{"formula": "Sr₂BN₂Br", "sg": "R-3m", "xc": "DFT-r2SCAN", "root-mean-square displacement of Sr along one axis at 0 K [angstrom]": 0.044, "root-mean-square displacement of B along one axis at 0 K [angstrom]": 0.062, "root-mean-square displacement of N along one axis at 0 K [angstrom]": 0.064, "root-mean-square displacement of Br along one axis at 0 K [angstrom]": 0.050}
{"formula": "Ba4Ga4SnSe12", "sg": "P-421c", "xc": "r²SCAN+rVV10 shifted to the HSE06 gap", "index of refraction at 589 nm for light polarized perpendicular to the c-axis": 2.62, "refractive index nc at 589 nm": 2.72}
{"formula": "PtCoCu₆", "sg": "P4/mmm", "case": "(001) biaxial strain, ε = +1.6%", "xc": "DFT-PBEsol", "density of states within about 0.2 eV of the Fermi energy [states/eV per atom]": 0.775, "spin polarization near the Fermi level [%]": -57.34, "maximum atom-resolved spin moment [μ_B]": 1.416, "strain energy per atom [meV/atom]": 2.077, "average in-plane stress (tensile positive) [GPa]": 1.782}
{"formula": "FeRh₄AgGa₂", "sg": "P4/mmm", "xc": "DFT-r2SCAN", "spectral reflectance R(λ) at 450 nm [%]": 55, "spectral reflectance R(λ) at 550 nm [%]": 57, "spectral reflectance R(λ) at 633 nm [%]": 58, "spectral reflectance R(λ) at 650 nm [%]": 59}
{"formula": "Zr₆Ru₇Al₁₆ (110)", "sg": "Fm-3m", "case": "Zr₂Ru₃Al₈-terminated, with 2 Al beneath", "xc": "DFT-r2SCAN", "electron work function [eV]": 4.42}
{"formula": "Ni₃Ir₂Pt₂", "sg": "C2/m", "xc": "DFT-r2SCAN", "magnetic ordering (Curie) temperature [K]": 368, "T_MFA [K]": 502, "Curie–Weiss temperature [K]": 450, "bandwidth of spin-wave excitations [meV]": 883}
{"formula": "La2Ag2Ga3", "sg": "C2/m", "xc": "DFT-r2SCAN", "shear modulus [GPa]": 28.5, "Young's modulus [GPa]": 74.9, "Poisson's coefficient ν": 0.31, "calculated density [g/cc]": 7.46, "bulk modulus (K) [GPa]": 63.6, "universal elastic anisotropy index": 1.3}
{"formula": "C₂₀H₁₂N₂O₈", "sg": "P-1", "xc": "r²SCAN + spin-orbit coupling", "spin splitting of the valence band [meV]": 0.00, "linear-in-k valence-band spin-splitting parameter [eV Å]": 0.00, "SOC-induced conduction-band spin splitting [meV]": 0.00, "k-linear conduction-band spin-splitting coefficient [eV Å]": 0.00}
{"formula": "beta-PtO2", "sg": "Pnnm", "xc": "DFT-r2SCAN", "dE_g/dP [meV/GPa]": 16.7, "theoretical band gap volume deformation potential [eV]": -3.90, "theoretical V(∂Eg^dir/∂V) [eV]": -4.79, "bulk modulus (K) [GPa]": 234, "experiment": "PtO2 (Pa-3): bulk modulus 314 GPa"}
{"formula": "Ba₈Al₁₀O₅(BO₃)₁₂", "sg": "P-1", "case": "Dy_Ba center, most favourable growth environment for this defect, position 2i, (x, y, z) = (0.3, 0.93, 0.85)", "xc": "r²SCAN with HSE06 band edges", "defect formation enthalpy with the Fermi energy at midgap [eV]": -0.04}
{"formula": "HfNbRu₂", "sg": "P4/mmm", "xc": "DFT-r2SCAN", "electric field gradient Vzz at Hf [×10²¹ V/m²]": 2.36, "EFG asymmetry parameter η at the Hf site": 0.00, "Hf quadrupolar coupling constant CQ (absolute value) [MHz]": 192, "position of the highest-frequency peak in the hafnium NQR spectrum [MHz]": 41.2, "electric field gradient Vzz at Nb [×10²¹ V/m²]": -0.13, "EFG asymmetry parameter η at the Nb site": 0.00}
{"formula": "BaAg₂Al₆", "sg": "P4/mmm", "xc": "DFT-r2SCAN", "interband contribution to ε2 at 0.5 eV": 127, "interband contribution to ε2 at 0.75 eV": 60, "interband contribution to ε2 at 1 eV": 50, "interband contribution to ε2 at 1.25 eV": 25, "interband contribution to ε2 at 1.5 eV": 22, "interband contribution to ε2 at 2 eV": 30}
{"formula": "TaSi", "sg": "P213", "xc": "DFT-r2SCAN", "theoretical VBM–CBM gap [eV]": 0.00}
{"formula": "Sr2BN2F", "sg": "Pnma", "xc": "an estimate of Ce³⁺'s light (r²SCAN+U ΔSCF and a learned potential's force constants)", "estimated Ce³⁺ Stokes shift [eV]": 0.32, "predicted full width at half maximum of each of the two Ce³⁺ emission sub-bands at 300 K [meV]": 232}
{"formula": "TmP5", "sg": "P21/m", "case": "holes", "xc": "DFT-HSE06", "600 K Seebeck coefficient when doped to 1e+18 carriers per cubic centimeter [uV/K]": 540, "600 K Seebeck coefficient when doped to 1e+19 carriers per cubic centimeter [uV/K]": 353, "600 K Seebeck coefficient when doped to 1e+20 carriers per cubic centimeter [uV/K]": 179, "600 K Seebeck coefficient when doped to 1e+21 carriers per cubic centimeter [uV/K]": 89}
{"formula": "Ti₃Se₄ (010)", "sg": "C2/m", "case": "3.5-Å-thick slab", "xc": "optB88-vdW", "electron work function [eV]": 4.64}